DFT results

Crystal; Symmetry; System; Functional; Remark; Result; experiment
C26H10F2N4Se2; P-1; -; r²SCAN+rVV10; -; "mean atoms-in-molecules (AIM) basin volume for C 9.7 Å^3; mean atoms-in-molecules (AIM) basin volume for H 6.2 Å^3; mean atoms-in-molecules (AIM) basin volume for N 22.5 Å^3; mean atoms-in-molecules (AIM) basin volume for Se 27.7 Å^3; mean atoms-in-molecules (AIM) basin volume for F 14.0 Å^3"; -
WC-type vanadium(III) nitride; -; -; AM05; -; cell volume per atom 8 A^3/atom; VN (Fm-3m): volume 8.82 Å³/atom (293 K, diffraction)
Cu7Sn3; C2/m; -; DFT (PBEsol); -; electronic density of states near the Fermi level (within about 0.2 eV) 0.310 states/eV per atom; -
Cu3TiS4; P-43m; -; DFT (r2SCAN); -; cell volume per atom 18 A^3/atom; -
RbWO3; Pm-3m; -; DFT (r2SCAN); -; heat of formation -2.2 eV/atom; -
Sr2CoTaO6; Fm-3m; (100) surface, ending in CoTaO4 over Sr2O2, from the bulk band edges; hybrid DFT (HSE06); -; surface ionization energy 7.1 eV; -
C8H14N2O7; P-1; -; r²SCAN+rVV10; -; "hole eff. mass (5° from a) 2.0 mₑ; mh* (5° from b*) 8.4 mₑ"; -
SrAg4Ge2; Cmmm; -; DFT (r2SCAN); -; ρλ figure of merit along the worst transport axis 17.1 ×10⁻¹⁶ Ω m²; -
TaTiMn4B2; Amm2; +1.6% strain applied along the [100] axis; CHGNet 0.3.0 (machine-learned potential); doubtful: it relaxed to a cell whose proportions differ from the given one's by over 8%; "strain energy 1.247 meV/atom; uniaxial normal stress (compression negative) 2.454 GPa"; -
hafnium(IV) sulfide; R-3m; at a pressure of 0.5 GPa; vdW-DF2; -; minimum optical phonon frequency ω_min at the Γ point (imaginary modes negative) 121.1 cm^-1; -
sodium zinc orthophosphate; P21/c; at a temperature of 300 K; DFT (r2SCAN); -; wavenumber below which modes carry 50% of the heat in a polycrystal with 100 nm grains 47 cm^-1; -
Ga0.25Al0.75P/Ga0.125Al0.875P heterostructure on GaP(001); -; -; HSE06 + SOC; -; "conduction band offset (Ga0.125Al0.875P relative to Ga0.25Al0.75P) -0.076 eV; valence band offset (Ga0.25Al0.75P relative to Ga0.125Al0.875P) 0.072 eV; calculated band gap Eg of Ga0.25Al0.75P 2.206 eV; calculated band gap Eg of Ga0.125Al0.875P 2.203 eV"; -